{"formula": "Ac2CoPuO8", "sg": "P-1", "xc": "r2SCAN+U", "Co spin moment magnitude (with SOC) [μ_B]": 1.73, "Pu spin moment magnitude (with SOC) [μ_B]": 0.93, "net spin magnetic moment including spin–orbit interaction [μB per formula unit]": 2.94}
{"formula": "LaAlSiO5", "sg": "C2/c", "xc": "TASK", "computed smallest direct gap [eV]": 6.136}
{"formula": "KNdGeS4", "sg": "P21", "case": "at 600 K", "xc": "r2SCAN+rVV10", "Λ_median of heat-carrying phonons [nm]": 7.2, "median v_g (heat carriers) [km/s]": 2.0, "median relaxation time of heat-carrying phonons [ps]": 3.2}
{"formula": "Zn3Al", "sg": "C2/m", "xc": "DFT-r2SCAN", "V_zz at the Al nucleus [×10²¹ V/m²]": -0.81, "EFG asymmetry (Al)": 0.00, "Al quadrupolar coupling magnitude [MHz]": 2.88, "highest Al NQR frequency [MHz]": 0.864}
{"formula": "SrGaGe", "sg": "P-6m2", "xc": "DFT-r2SCAN", "⟨V_Bader⟩(Sr) [Å^3]": 20.4, "⟨V_Bader⟩(Ga) [Å^3]": 24.6, "⟨V_Bader⟩(Ge) [Å^3]": 29.4}
{"formula": "TaNbMo2", "sg": "Fm-3m", "xc": "DFT-r2SCAN", "bulk modulus B [GPa]": 235}
{"formula": "YAlS3", "sg": "Pnma", "xc": "DFT-r2SCAN", "effective mass of electrons along the crystallographic b axis [m_e]": 0.64, "electron effective mass along the c axis [m_e]": 0.84, "m_e* along a [m_e]": 1.1}
{"formula": "Mo2Mn6P3", "sg": "Pmmn", "xc": "DFT-r2SCAN", "nearest-neighbour Mn–P distance [Å]": 2.29, "nearest-neighbour Mo–P distance [Å]": 2.49}
{"formula": "RbTl2BiBr6", "sg": "R3", "xc": "r2SCAN+rVV10", "density-of-states mass of conduction electrons [m_e]": 1.8, "effective density of states in the conduction band at room temperature [per cm³]": 6e+19, "gap to the next-higher conduction band [eV]": 0.35, "effective mass of a hole (m*_h) [m_e]": 4.2, "DOS effective mass m*_DOS (holes) [m_e]": 5.1, "valence band effective density of states N_v at room temperature [per cm³]": 2.9e+20}
{"formula": "Mn3Pt4Cu", "sg": "Pmmm", "xc": "DFT-r2SCAN", "remark": "metallic, and in good metals electrons carry most of the heat", "Pugh ratio (K/G)": 2.18, "longitudinal acoustic velocity [km/s]": 4.57, "sound velocity v_T (shear mode) [km/s]": 2.44, "average sound velocity [km/s]": 2.72, "Debye temperature θ_D [K]": 333, "theoretical minimum κ_L [W/(m·K)]": 0.89}
{"formula": "RbNaCoO3", "sg": "C2/c", "xc": "DFT-HSE06", "largest sphere-integrated Co moment magnitude [μ_B]": 2.15, "largest sphere-integrated O moment magnitude [μ_B]": 0.42}
{"formula": "CaSc2O4", "sg": "Cmcm", "case": "scandium-on-calcium antisite defect", "xc": "r2SCAN with HSE06 band edges", "remark": "further charges may be stable", "(+/0) CTL above the VBM [eV]": 4.46, "(+/0) CTL below the CBM [eV]": 0.03}
{"formula": "cadmium telluride (110) [F-43m] on top of beryllium selenide (110) [F-43m]", "xc": "r2SCAN+rVV10 with HSE06 band edges", "valence-band offset (CdTe minus BeSe) [eV]": 0.666, "conduction-band offset (CdTe minus BeSe) [eV]": -1.38}
{"formula": "Sr2Nb2O7", "sg": "Cmc21", "case": "-4.5% biaxial strain in the (001) plane", "xc": "DFT-r2SCAN", "a [Å]": 3.786, "b-axis length [Å]": 25.69, "c-axis length [Å]": 6.064, "theoretical density [g/cm3]": 5.327, "nearest-neighbor distance averaged over all atoms [Å]": 1.988, "minimum first-shell distance around O [Å]": 1.797, "expt.": "Sr2Nb2O7 (Cmc21): a = 3.933, b = 26.726, c = 5.683 Å (diffraction, on the paper's own axes); unstrained Sr2Nb2O7 (Cmc21): density = 5.1 g/cm³ (X-ray density)"}
{"formula": "Ti2NbZn3", "sg": "P4/mmm", "xc": "DFT-r2SCAN", "average volume per atom [Å³/atom]": 15.4}
{"formula": "BiHgF5", "sg": "C2/c", "xc": "DFT-r2SCAN", "valence-band separation E_v1 − E_v2 [eV]": 0.12}
{"formula": "LaMg2Au4In", "sg": "R-3m", "xc": "DFT-r2SCAN", "EFG asymmetry (La)": 0.00, "V_zz at the Mg nucleus [×10²¹ V/m²]": 1.71, "EFG asymmetry (Mg)": 0.00}
{"formula": "Mg2AsN3", "sg": "Cmc2_1", "case": "aluminum at the magnesium position, in equilibrium with the competing phases the host would decompose into", "xc": "r2SCAN with HSE06 band edges", "defect formation enthalpy with the Fermi energy at midgap [eV]": 0.89}
{"formula": "TiNb6V4O14", "sg": "C2/c", "case": "gap: HSE06, wavelength: 589, thickness: 500", "xc": "r2SCAN+U with independent particles and HSE06's gap, where absorption reaches 1 per μm", "photon energy at which the absorption coefficient reaches 1 μm⁻¹ [eV]": 1.94}
{"formula": "ScIn2AlN4", "sg": "Amm2", "xc": "PBE0", "computed energy gap [eV]": 3.01}
{"formula": "Mg3MoN3", "sg": "Cmcm", "case": "at 300 K", "xc": "DFT-r2SCAN", "Λ_median of heat-carrying phonons [nm]": 45, "median v_g (heat carriers) [km/s]": 4.1, "median relaxation time of heat-carrying phonons [ps]": 10}
{"formula": "Ag2B2Se3S", "sg": "C2", "case": "holes", "xc": "HSE06+SOC", "thermopower at 600 K for a doping level of 1e+18 cm⁻³ [μV/K]": 695, "thermopower at 600 K for a doping level of 1e+19 cm⁻³ [μV/K]": 498, "thermopower at 600 K for a doping level of 1e+20 cm⁻³ [μV/K]": 312, "thermopower at 600 K for a doping level of 1e+21 cm⁻³ [μV/K]": 152}
{"formula": "ScPt3Al2", "sg": "P63/mmc", "xc": "DFT-r2SCAN", "interband imaginary permittivity ε″ at 0.5 eV": 29, "interband imaginary permittivity ε″ at 0.75 eV": 29, "interband imaginary permittivity ε″ at 1 eV": 41, "interband imaginary permittivity ε″ at 1.25 eV": 29, "interband imaginary permittivity ε″ at 1.5 eV": 18, "interband imaginary permittivity ε″ at 2 eV": 14}
{"formula": "Ba2InCrTe5", "sg": "Cmc21", "xc": "r2SCAN+rVV10", "Cr quadrupolar coupling magnitude [MHz]": 2.19, "highest Cr NQR frequency [MHz]": 1.19}